Calculated properties

At the HSE06 hybrid DFT level, NbTaCo₃Ag (R3m, no. 160) shows an atomic volume of 13.7 Å3/atom. According to r2SCAN meta-GGA, Y₆FeSn₂ (P6̄2m, no. 189) has an atomic volume of 28.0 Å3/atom. At the DFT (PBEsol) level, Cr₃Te₄ (R3̄, no. 148) shows an atomic volume of 21.7 Å3/atom. At the HSE06+D3 level, Al₄GeSb₂Te (I4̄2m, no. 121) shows an atomic volume of 26.9 Å3/atom. At the PET-MAD-S 1.6 (machine-learned potential) level, Mo2As3 (P-6m2) shows an atomic volume of 17.8 Å3/atom. According to r2SCAN meta-GGA, Y6ZrN6F2 (R-3m) has an atomic volume of 14.1 Å3/atom. In the lab, NaCuAsO4 (P21/c) shows a volume of 12.06 Å³/atom (293 K, diffraction). At the r2SCAN meta-GGA level, NaCuAsO4 (P21/c) shows an atomic volume of 12.0 Å3/atom. According to r²SCAN+rVV10, HgCdS₂ (Pna2₁, no. 33) has an atomic volume of 25.3 Å3/atom.